{"formula": "LuNiO3", "sg": "P21/c", "case": "at 600 K", "xc": "r2SCAN+U", "lattice thermal conductivity (a) [W/(m K)]": 2.9, "lattice thermal conductivity (b) [W/(m K)]": 3.4, "lattice thermal conductivity (c) [W/(m K)]": 3.0}
{"formula": "BaPd2Si2", "sg": "I4/mmm", "xc": "r2SCAN", "net magnetic moment [μB/atom]": 0.0}
{"formula": "TlYMo2O8", "sg": "P-3m1", "xc": "r2SCAN", "calculated least direct gap with spin-orbit coupling [eV]": 4.18}
{"formula": "NbNdNaKO5", "sg": "P4/nmm", "xc": "r2SCAN", "remark": "4f levels left out", "gap slope with pressure [meV/GPa]": 11.2, "calculated gap slope with log volume [eV]": -0.91, "calculated least direct gap slope with log volume [eV]": -0.92, "hydrostatic bulk modulus [GPa]": 81.3}
{"formula": "C4H6ClN3Zn", "sg": "P2_1/c", "xc": "r2SCAN+rVV10", "highest phonon frequency [cm-1]": 3140, "mean phonon frequency [cm-1]": 1049, "Debye temperature of the mean phonon frequency [K]": 2012, "widest phonon gap [cm-1]": 1465, "zero point energy [meV/atom]": 195.1, "isochoric specific heat at 298 K [J/(g K)]": 0.818}
{"formula": "Ti-Rh-Pd-Zn compound TiRhPdZn", "sg": "I-4m2", "xc": "r2SCAN", "interband ε2 (3 eV)": 22, "interband ε2 (5 eV)": 7.4}
{"formula": "Y12Fe6Al", "sg": "Im-3", "xc": "r2SCAN", "magnetisation [T]": 0.22, "spin polarisation at Fermi level [%]": -12}
{"formula": "manganese cobalt boride (MnCoB3)", "sg": "Cmcm", "xc": "r2SCAN+DMFT at 600 K with a fixed double counting", "daylight transmittance of a metal's 10 nm film by DMFT [%]": 25, "paramagnet's gap in DMFT's optics [eV]": 0.0, "weight of the conductivity under 0.5 eV by DMFT, as a share of the bands' [%]": 72, "absorption coefficient at 5000 nm by DMFT [per μm]": 27.2, "reflectance at 5000 nm by DMFT [%]": 84, "solar absorptance of a flat surface by DMFT [%]": 45}
{"formula": "Ga2OF4", "sg": "Cc", "xc": "PBEsol", "net magnetic moment [μB/atom]": 0.0}
{"formula": "GaN(000-1)–TiAl2 interface", "xc": "r2SCAN with HSE06 band edges", "remark": "this method failed its lab check", "electron barrier [eV]": 0.57, "hole barrier [eV]": 2.58}
{"formula": "gallium aluminum sulfide (GaAlS3)", "sg": "Pnma", "xc": "r2SCAN", "electron mass (along b) [m_e]": 0.23, "electron mass (along a) [m_e]": 1.6, "electron mass (along c) [m_e]": 2.7}
{"formula": "potassium gold carbide (KAuC2)", "sg": "P4/mmm", "case": "(110) slab, 6.0-Å-thick slab", "xc": "HSE12", "surface electron affinity [eV]": 2.2}
{"formula": "Ca2MgS3", "sg": "Pnma", "xc": "r2SCAN", "net magnetic moment [μB/atom]": 0.0}
{"formula": "RbNiCr2O8", "sg": "P-3", "xc": "r2SCAN+U", "other spins edge below the valence band top [eV]": 0.30, "other spins edge above the conduction band bottom [eV]": 1.37}
{"formula": "NiSi on Si(110), with segregated Se", "xc": "r2SCAN with HSE06 band edges", "remark": "this method failed a lab check: a barrier's change on adding atoms", "electron barrier [eV]": 0.345, "hole barrier [eV]": 0.774}
{"formula": "ZrCuAl", "sg": "Imma", "case": "-1.5% uniaxial strain along [010]", "xc": "r2SCAN", "lattice constant a [Å]": 5.131, "lattice constant b [Å]": 5.165, "lattice constant c [Å]": 7.258, "density [g/cm³]": 6.276, "mean distance to the nearest neighbour [Å]": 2.715, "shortest distance from Cu to its first shell of neighbours [Å]": 2.566}
{"formula": "nickel selenide (NiSe)", "sg": "R-3m", "measured": "NiSe (P63/mmc): volume 15.51 Å³/atom (diffraction)", "xc": "r2SCAN+rVV10", "volume [Å³/atom]": 18}
{"formula": "titanium niobium molybdenum nitride (Ti2NbMoN4)", "sg": "P-6m2", "xc": "PBEsol", "elastic constant C33 [GPa]": 705.1, "elastic constant C44 [GPa]": 206.8, "Poisson's ratio (Hill average)": 0.244, "longitudinal speed of sound in a polycrystal [km/s]": 9.008, "transverse speed of sound in a polycrystal [km/s]": 5.239, "elastic Debye temperature [K]": 806.1}
{"formula": "NaTaF6", "sg": "P42/mcm", "xc": "evGW0@PBEsol", "calculated smallest direct gap [eV]": 11.36}
{"formula": "wurtzite GaP", "sg": "P63mc", "case": "+1.5% biaxial strain in the (10-10) plane", "xc": "LDA", "energy relative to the unstrained cell [meV/atom]": 5.332, "mean in-plane stress, positive in tension [GPa]": 2.828}
{"formula": "barium nickel fluoride (BaNiF4)", "sg": "Cmc2_1", "case": "(100) slab, BaNiF4 termination above BaNiF4", "xc": "r2SCAN+U", "moment within spheres of topmost atoms (Ni) [μB]": 1.70}
{"formula": "C-type Sc2O3", "case": "vacancy–silicon defect pair (v(Sc)–Si(Sc))", "xc": "PBE0", "binding energy (positive if they attract) (Si_Sc(+1) + v_Sc(-3) → Si_Sc–v_Sc(-2)) [eV]": 1.03, "binding energy (positive if they attract) (Si_Sc(-1) + v_Sc(-3) → Si_Sc–v_Sc(-4)) [eV]": -0.09}
{"formula": "sodium silver bromide (Na6AgBr8)", "sg": "Fm-3m", "xc": "r2SCAN+rVV10", "mean Bader basin volume (Na) [Å³]": 9.4, "mean Bader basin volume (Ag) [Å³]": 18.1, "mean Bader basin volume (Br) [Å³]": 40.3}
{"formula": "hafnium germanide (HfGe)", "sg": "Fm-3m", "xc": "rMS-RPBEl", "density of states within about 0.2 eV of the Fermi level [states/eV per atom]": 0.267, "mean Fermi velocity [10⁵ m/s]": 5.029}
{"formula": "Cs2Sb2STe2Se", "sg": "P1", "xc": "r2SCAN", "lowest optical phonon at the zone centre (negative if imaginary) [cm⁻¹]": 13.04, "mean electronic relative permittivity": 5.594, "long-wavelength refractive index (mean over directions)": 2.365}
{"formula": "Ba2RhBiN", "sg": "P4/mmm", "xc": "r2SCAN+rVV10", "interband ε2 (0.5 eV)": 25, "interband ε2 (0.75 eV)": 15, "interband ε2 (1 eV)": 14, "interband ε2 (1.25 eV)": 7.5, "interband ε2 (1.5 eV)": 6.0, "interband ε2 (2 eV)": 5.0}
{"formula": "Sn2SSeTe2", "sg": "P1", "xc": "PBEsol", "mean electron effective mass [m_e]": 0.10}
{"formula": "CaZn4Sn3", "sg": "P4/mmm", "xc": "r2SCAN", "colour CIELAB (L*)": 81, "colour CIELAB (a*)": -1, "colour CIELAB (b*)": -5, "colour CIELAB (C*)": 5}
{"formula": "strontium neptunium plutonium nitride (Sr2NpPuN4)", "sg": "P2/m", "xc": "r2SCAN", "volume [Å³/atom]": 17}
{"formula": "Sr-Sc-Pt compound SrScPt", "sg": "P4/nmm", "xc": "r2SCAN", "interband ε2 (3 eV)": 4.9, "interband ε2 (5 eV)": 7.9}
{"formula": "chalcostibite CuSbS2", "sg": "Pnma", "case": "uniaxial [010] strain of -3.6%, laterally clamped", "xc": "HSE06", "mean distance to the nearest neighbour [Å]": 2.335, "shortest distance from Sb to its first shell of neighbours [Å]": 2.430, "longest distance from Sb to its first shell of neighbours [Å]": 2.542}
{"formula": "ordered ZnTe0.25Se0.75", "sg": "R3m", "xc": "r2SCAN+rVV10", "mean phonon frequency (Zn) [cm-1]": 146, "mean phonon frequency (Te) [cm-1]": 127, "mean phonon frequency (Se) [cm-1]": 158}